In the lab, Al2O3(H2O) (diaspore, Pnma) shows a standard entropy of 70.7 J/(mol K) (298 K). In the lab, HAlO2 (Pnma) shows a linear thermal expansion coefficient of 9.03 10⁻⁶/K (along c, 300 K, XRD by Sugiura et al.). In the lab, HAlO2 (diaspore, Pnma) shows a heat capacity of 53.12 J/(mol K) (298 K). HAlO$_{2}$ (space group Pmn2$_{1}$) was studied in PET-OMAD-S (machine-learned potential), where its wavenumber of the lowest-lying optical phonon at the Brillouin zone centre (negative if imaginary) equals 275.7 1/cm, its orientation-averaged linear thermal expansion coefficient α$_{L}$(300 K) equals 7.341 ppm/°C, its heat-capacity-weighted average of the mode Grüneisen parameters at 300 K equals 1.263, its C$_{P}$(T = 300 K) equals 51.84 J/(mol K) and its S(298.15 K) equals 33.132 J/(mol K).

Within r²SCAN, harmonic, at constant volume, ScRuSb (space group Pnma) (element: Sb) is found to have a r2SCAN harmonic phonon heat capacity at 298 K of 70.2 J/(mol K).

Within r²SCAN, quasi-harmonic to first order, at constant pressure, with the electrons' part, if any, AlWO$_{4}$ (space group Immm) is found to have a C$_{P}$ (r²SCAN, T = 300 K) of 103.2 J/(mol K).

Within a learned potential, harmonic, at constant volume, on a structure that the potential relaxed and DFT didn't, PdPtAuH (space group I4mm) (element: H) is found to have a harmonic vibrational heat capacity at T = 298 K using a machine-learning force field (MLFF) of 85.6 J/(mol K).

Within GGA-PBEsol, CuAl$_{3}$ (space group P4/mmm) is found to have a wavenumber of the lowest-lying optical phonon at the Brillouin zone centre (negative if imaginary) of 93.08 1/cm, an orientation-averaged linear thermal expansion coefficient α$_{L}$(300 K) of 17.63 ppm/°C, a linear thermal expansion coefficient perpendicular to the c axis at 300 K of 17.85 ppm/°C, a CTE ∥ c at 300 K of 17.18 ppm/°C, a heat-capacity-weighted average of the mode Grüneisen parameters at 300 K of 2.000 and a C$_{P}$(T = 300 K) of 95.04 J/(mol K).

Within a learned potential, harmonic, on a structure that the potential relaxed and DFT didn't, Zr$_{2}$As$_{3}$Se (space group P4mm) is found to have an upper edge divided by lower edge of the lowest-frequency gap in the phonon spectrum computed with a machine-learning force field (1 without a gap) of 1, a MLIP zero-point energy E$_{ZPE}$ of 31.4 meV/atom and a S$_{vib}$ (298 K, MLIP) of 191.4 J/(mol K).

Within GGA-PBEsol, YLu3Pt4Sb4 (space group P-43m) is found to have an orientation-averaged linear thermal expansion coefficient α$_{L}$(300 K) of 9.197 ppm/°C, a heat-capacity-weighted average of the mode Grüneisen parameters at 300 K of 1.791, a C$_{P}$(T = 300 K) of 294.1 J/(mol K) and a S(298.15 K) of 477.1 J/(mol K).

Within DFT-LDA, rocksalt scandium arsenide (ScAs) (at 15 GPa) is found to have an orientation-averaged linear thermal expansion coefficient α$_{L}$(300 K) of 5.989 ppm/°C, a heat-capacity-weighted average of the mode Grüneisen parameters at 300 K of 1.286, a C$_{P}$(T = 300 K) of 45.06 J/(mol K) and a S(298.15 K) of 50.30 J/(mol K).

Within PBEsol, quasi-harmonic to first order, at constant pressure, VAl$_{3}$B$_{4}$ (space group R-3m) is found to have an isobaric heat capacity C$_{p}$ at 300 K (PBEsol) of 146.4 J/(mol K).

Within a learned potential, harmonic, at constant volume, on a structure that the potential relaxed and DFT didn't, CaBe$_{3}$O$_{4}$ (space group Ama2) is found to have a harmonic vibrational heat capacity at T = 298 K using a machine-learning force field (MLFF) of 117.6 J/(mol K).

NbW$_{2}$ (space group I4/mmm) was studied in GGA-PBEsol, where its wavenumber of the lowest-lying optical phonon at the Brillouin zone centre (negative if imaginary) equals 159.3 1/cm, its orientation-averaged linear thermal expansion coefficient α$_{L}$(300 K) equals 4.687 ppm/°C, its linear thermal expansion coefficient perpendicular to the c axis at 300 K equals 4.486 ppm/°C, its CTE ∥ c at 300 K equals 5.090 ppm/°C, its heat-capacity-weighted average of the mode Grüneisen parameters at 300 K equals 1.594 and its C$_{P}$(T = 300 K) equals 71.55 J/(mol K).

Ti2Ta3Si3 (space group P63/mcm) was studied in PET-OMat, harmonic, at constant volume, on a structure that the potential relaxed and DFT didn't, where its harmonic vibrational heat capacity at T = 298 K using a machine-learning force field (MLFF) equals 175.2 J/(mol K).